Compound, Space group, Case, Functional, Remark, Result, observed
triclinic BaCuP₂O₇, "P1̄, no. 2", -, r²SCAN, -, rms displacement of P along the a axis at 298 K 0.072 angstrom; r.m.s. amplitude of vibration of phosphorus parallel to the b axis at 298 K 0.092 angstrom; P c-axis RMS displacement at 298 K 0.073 angstrom; rms displacement of O along the a axis at 298 K 0.098 angstrom; r.m.s. amplitude of vibration of oxygen parallel to the b axis at 298 K 0.116 angstrom; O c-axis RMS displacement at 298 K 0.093 angstrom, -
cubic Ni₄InSe₈ (nickel indium selenide), "F4̄3m, no. 216", -, r²SCAN, -, NN Ni–Se separation 2.39 angstrom; NN In–Se separation 2.55 angstrom, -
tetragonal Ir₂WO₆ (iridium tungsten oxide), "P4₂/mnm, no. 136", (111) surface plane, r²SCAN, -, surface energy σ 1.75 J/m², -
Sb2O3, Pccn, -, HSE06, -, electronic contribution to the dielectric constant 4.57; refractive index n 2.14; optical anisotropy Δn 0.182; electronic zero-frequency reflectivity R(0) 0.131; electronic polarizability volume 11.1 Å³ per formula unit, "refractive index = 2.35 (valentinite, at 589 nm, anisotropic crystal), size of the birefringence = 0.17 (valentinite, single crystal)"
monoclinic In₂SSe₂, "C2/m, no. 12", "ultrathin sheet, 1-layer slab", LDA, -, cleavage energy 0.17 J/m², -
orthorhombic Ca₅Si₇ (calcium silicide), "Cmcm, no. 63", -, "r2SCAN, for the best-conducting or the mean polarisation", above a zero of ε1 at 1.84 eV that is too damped to count, lowest plasmon resonance energy (max-conductivity or avg. polarization) 13.97 eV, -
orthorhombic Lu₃GaSe₂ (lutetium gallium selenide), "Immm, no. 71", -, r²SCAN, -, unscreened Drude ħω_p 2.95 eV; minimum unscreened plasma energy over polarizations 2.46 eV; lowest bulk plasmon energy 16.32 eV; fraction of incident sunlight absorbed by an opaque specimen 57 %; visible light transmittance of a 10 nm film 42 %; energy width ΔE of the hyperbolic window 0.00 eV, -
cubic Mn-Al compound Mn₃Al, "Fm3̄m, no. 225", -, GGA-PBEsol, not the ground state, total magnetic moment per atom 0.47 μB/atom, -
cubic Mg-Hf-Ni-Ir compound MgHfNiIr, "F4̄3m, no. 216", -, r²SCAN, -, Re εr at 633 nm wavelength -2.0; imaginary permittivity ε″ at 633 nm 8.4, -
PuICl6, C2/m, -, r2SCAN+rVV10, -, effective mass of electrons 32.00 m_e, -
tetragonal Y-Mg-Ga compound YMgGa₂, "P4/mmm, no. 123", -, r²SCAN, -, electric field gradient Vzz at Ga -7.54 ×10²¹ V/m²; asymmetry parameter of the electric field gradient at Ga 0.99; magnitude of the Ga quadrupole coupling constant 31.2 MHz; highest Ga NQR frequency 17.9 MHz, -
tetragonal Mg-Pt-Ga compound MgPtGa₃, "I4mm, no. 107", "lithium-for-magnesium substitution (LiMg), 11.1% Li substitution", r²SCAN, -, density of states within about 0.4 eV of the Fermi energy 0.321 states/eV per atom, -
tetragonal AgMo₂SbO₈, "I4̄, no. 82", -, r2SCAN + spin-orbit coupling, -, energy separation of the spin-split valence bands 100 meV; spin splitting of the conduction band 42 meV, -
monoclinic Y₂Mn₂C₃ (yttrium manganese carbide), "C2/m, no. 12", -, r²SCAN, -, small-sphere absorption in water over the 400–700 nm range 15 μm²/μm³; small-sphere absorption in water over the 700–1350 nm range 6.0 μm²/μm³, -
"Si₃₉C₂₅N₃₆ glass (at.%, 3.017 g/cc)", -, -, r2SCAN with HSE06's shift, a learned potential made the glass; this method failed a lab check: refractive index, index of refraction at 633 nm 2.348, -
tetragonal SrAuAl₂Ge (strontium gold aluminum germanide), "I4mm, no. 107", at a pressure of 0.5 GPa, HSE06, -, calculated band gap 0.00 eV, -
ScSb3STe5, R3m, -, r2SCAN+rVV10, -, mean atomic volume 30.3 Å³ per atom, -
olivine dicobalt silicate, -, -, BEEF-vdW, -, enthalpy of formation -1.57 eV atom⁻¹, "formation enthalpy = -1406.7 kJ/mol (olivine, 298.15 K)"
tetragonal Pt-Cu-Ga compound Pt₂CuGa, "P4/mmm, no. 123", -, r²SCAN, -, enthalpy of formation -0.51 eV atom⁻¹, -
FeNiSbAs, Pmn21, -, r²SCAN, -, G 59 GPa; Young's modulus E 150 GPa, -
monoclinic SrInGe (strontium indium germanide), "C2/m, no. 12", -, r²SCAN, -, number of electrons in occupied 5s states per In atom 1.2; occupied In 5s band center relative to the Fermi level -5.97 eV; number of electrons in occupied 5p states per In atom 2.1; occupied In 5p band center relative to the Fermi level -3.54 eV; number of electrons in occupied 4s states per Ge atom 1.5; occupied Ge 4s band center relative to the Fermi level -8.41 eV, -
monoclinic Rb₃ReO₅ (rubidium rhenium oxide), "P2₁/c, no. 14", -, r²SCAN, -, G 8 GPa; Young's modulus E 22 GPa, -
ScZn2BiO6, R3, -, DD-PBE0, doubtful, calculated max. energy gap near EF 3.160 eV, -
orthorhombic Ir-Co-Ag compound IrCo₅Ag₂, "Amm2, no. 38", -, r²SCAN, -, density of states within about 0.2 eV of the Fermi energy 0.694 states/eV per atom; spin polarization around the Fermi energy -63.91 %; largest local spin magnetic moment μ_spin 2.105 Bohr magnetons, -
rhombohedral RbNS₃, "R3m, no. 160", -, r²SCAN, without LO-TO splitting, highest-frequency Γ mode without LO–TO splitting 810 cm⁻¹, -
InGaO₃ II, -, oxygen self-interstitial (Oᵢ), r2SCAN with HSE06 band edges, -, "ZPL position for electron capture by a center of charge +1 2.14 eV; dFC (electron capture, initial charge state +1) 1.62 eV", -
monoclinic CaZn₂IrO₆ (calcium zinc iridium oxide), "C2/c, no. 15", -, r²SCAN, -, average Bader charge of Ca 1.59 e; average Bader charge of Zn 1.36 e; average Bader charge of Ir 2.29 e; average Bader charge of O -1.10 e, -
AlSiO3(OH), P21/c, "(001) surface, ending in O over SiH", r²SCAN, -, "surface relaxation Δz of the outer O atoms (relative to the slab center, outward positive) 0.04 angstrom", -
cubic Rb₂LiInF₆ (rubidium lithium indium fluoride), "Fm3̄m, no. 225", -, evGW0@r2SCAN, -, calculated max. energy gap near EF 10.13 eV; calculated gap between the highest occupied and lowest unoccupied levels 10.13 eV, -
trigonal LiYCu₂P₂ (lithium yttrium copper phosphide), "P3̄m1, no. 164", n-type conduction, r2SCAN + spin-orbit coupling, "The undoped crystal's own electrons and holes change the coefficient by 10 μV/K or more up to 10²⁰ per cm³ at 300 K, up to 10²¹ at 600 K and up to 10²¹ at 900 K, and the second set's often at heavier doping and lower temperature too. Those values hang on the overlap, and on giving electrons and holes the same relaxation time. r2SCAN can close a real gap. HSE06 gives these bands no gap", "S (300 K, doping 1e+18 cm⁻³) -8 uV/K; S (300 K, doping 1e+19 cm⁻³) -8 uV/K; S (300 K, doping 1e+20 cm⁻³) -9 uV/K; S (300 K, doping 1e+21 cm⁻³) -12 uV/K", -
K2Cu2MgSe4, C2/m, -, r²SCAN, -, electric field gradient Vzz at K -1.11 ×10²¹ V/m²; asymmetry parameter of the electric field gradient at K 0.26; magnitude of the K quadrupole coupling constant 1.61 MHz; highest K NQR frequency 0.816 MHz; electric field gradient Vzz at Cu -4.00 ×10²¹ V/m²; asymmetry parameter of the electric field gradient at Cu 0.80, -
CO2, P42/mnm, -, PET-MAD-S 1.6+D3(BJ) (machine-learned potential), without LO-TO splitting, highest-frequency Γ mode without LO–TO splitting 2276 cm⁻¹, "CO2 (alpha-CO2 (cubic), Pa-3): highest zone-centre phonon = 2344 cm⁻¹ (film, 65 K, infrared transmission spectroscopy)"